Computed values

Within PET-OMat-S (machine-learned potential), B1 AsSc is found to have a volume of 20.7 Å³/atom. Experiment gives it a volume of 20.39 Å³/atom (diffraction).
Within r²SCAN, Br$_{2}$Cs$_{2}$MnO$_{6}$V$_{2}$ [No. 35] is found to have an energy of formation of -2.31 eV/atom.
CsCl-type LaMg (ion: H, by: interstitial) was studied in the learned potential PET-MAD (on structures that it relaxed and DFT didn't), where its migration barrier for interstitial H, by a learned potential equals 0.42 eV and its migration barrier for interstitial H in all three directions, by a learned potential equals 0.42 eV.
AgAl$_{3}$ [No. 221] (in the CuAl$_{3}$ lattice) was studied in GGA-PBEsol, where its density of states within about 0.2 eV of the Fermi level equals 0.336 states/eV per atom.